First-principles data

r2SCAN+rVV10 run on AcInSe3 (C2/m, monoclinic) finished: distance to the convex hull = 49 meV atom⁻¹, cohesive energy = 4.41 eV per atom, ρ_calc = 6.44 g cm⁻³, spin-orbit-corrected formation energy per atom = -1.489 eV per atom
r2SCAN+U+rVV10 run on RbBa2MnCl8 (P-1, triclinic) finished: rubidium electric field gradient (Vzz) = -3.99 ×10²¹ V/m², electric field gradient asymmetry η at the rubidium nucleus = 0.85, Rb NQCC (absolute value) = 12.9 MHz, highest zero-field quadrupole resonance frequency of the Rb nuclei = 7.16 MHz, barium electric field gradient (Vzz) = -7.33 ×10²¹ V/m², electric field gradient asymmetry η at the barium nucleus = 0.74
PBEsol run on ScNi2 (Fd-3m) finished: enthalpy of formation = -0.54 eV per atom [observed: formation enthalpy = -129 kJ/mol (by direct synthesis calorimetry)]
r2SCAN run on Ca3Ga2Ge2 (Immm, orthorhombic) finished: gallium electric field gradient (Vzz) = -3.04 ×10²¹ V/m², electric field gradient asymmetry η at the gallium nucleus = 0.50, Ga NQCC (absolute value) = 12.6 MHz, highest zero-field quadrupole resonance frequency of the Ga nuclei = 6.53 MHz, germanium electric field gradient (Vzz) = -3.96 ×10²¹ V/m², electric field gradient asymmetry η at the germanium nucleus = 0.49
r2SCAN run on Ti4IrGa (C2/m) finished: number of electrons outside the atoms per formula unit = 0.13
LDA run on TeAsI (P63mc) finished: CBM effective mass = 0.19 m0
r2SCAN run on La4MnOSe6 (P6_3mc, hexagonal) finished: elastic modulus c11 = 109 GPa, elastic modulus c12 = 52.0 GPa, elastic modulus c13 = 42.4 GPa, elastic modulus c33 = 116 GPa, elastic modulus c44 = 26.3 GPa
r2SCAN + spin-orbit coupling run on Sr5Bi3F (I4/mcm, tetragonal), electrons (remark: The undoped crystal's own electrons and holes change the coefficient by 10 μV/K or more up to 10¹⁸ per cm³ at 300 K, up to 10¹⁹ at 600 K and up to 10²⁰ at 900 K, and the second set's often at heavier doping and lower temperature too. Those values, of which some even have their sign reversed, hang on the gap, and on giving electrons and holes the same relaxation time. r2SCAN usually makes a gap too narrow. HSE06 gives these bands a gap of 0.01 eV) finished: peak τ-scaled power factor σS²/τ at 300 K = 7.4 ×10¹⁰ W/(m K² s), peak τ-scaled power factor σS²/τ at 600 K = 18 ×10¹⁰ W/(m K² s), peak τ-scaled power factor σS²/τ at 900 K = 25 ×10¹⁰ W/(m K² s)
r2SCAN+rVV10 run on BSe2 (boron diselenide) (P2_1/c, monoclinic) finished: distance to the convex hull = 0.0 meV atom⁻¹, cohesive energy = 4.07 eV per atom, ρ_calc = 3.90 g cm⁻³
r2SCAN run on LiMn2Pd3 (P2/m, monoclinic) finished: largest atomic magnetic moment = 4.12 μ_B, net magnetization = 0.00 T, Fermi-level spin polarization magnitude = 0.00 %, energy by which FM order is favored over the best competing order = -84 meV per magnetic atom
r2SCAN+rVV10 run on Na2I3Br6 (C2/c) finished: N(EF) with SOC = 0.34 per eV per atom
r2SCAN run on NbV4B6 (Cmmm, orthorhombic) finished: V/N = 9.1 Å3/atom